DFT results

| crystal | space group | case | functional | electronic heat capacity coefficient γ [mJ/(mol K²)] | expt. |
|---|---|---|---|---|---|
| tetragonal Ni₉AuSn₂ | P4/mmm, No. 123 | - | PBEsol+DMFT | 75.54 | - |
| orthorhombic Pd₂NiTe₂ | Ibam, No. 72 | - | PBEsol+DMFT | 7.875 | - |
| cubic TiFe₂Al(110) | Fm-3m, No. 225 | d_slab = 4.1 Å | PBEsol+DMFT | 28.692 | - |
| NdRhSi3 | I4mm | - | PBEsol+DMFT | 3.715 | - |
| tetragonal Co₄Rh | I4/m, No. 87 | -1% (001) biaxial strain | PBEsol+DMFT | 63.95 | - |
| orthorhombic CaVO₃ | Pnma, No. 62 | at 8 GPa | PBEsol+DMFT | 8.940 | CaVO3 (Pnma): Sommerfeld coefficient = 9.25 mJ/(mol K²) (below 20 K, by heat-pulse calorimetry, on a polycrystal) |
| L12 Ni₃Pd | - | - | PBEsol+DMFT | 107.80 | - |
| orthorhombic La₄RhLi₃ | Pmm2, No. 25 | - | PBEsol+DMFT | 14.240 | - |
| Y₆MnSn₂ | - | (10-10) thin film, ~14 Å thick, indexed on the ordered crystal's axes | PBEsol+DMFT | 25.929 | - |
| D019 Fe₃Ga | P6₃/mmc, No. 194 | -3% equibiaxial strain in (0001), other strain components zero | PBEsol+DMFT | 67.20 | - |
| NbO | P-6m2 | - | PBEsol+DMFT | 2.604 | NbO (ordered defect NaCl, Pm-3m): Sommerfeld coefficient = 2.48 mJ/(mol K²) |
| orthorhombic Co₄Ni(001) | Immm, No. 71 | d_slab = 6.1 Å | PBEsol+DMFT | 108.75 | - |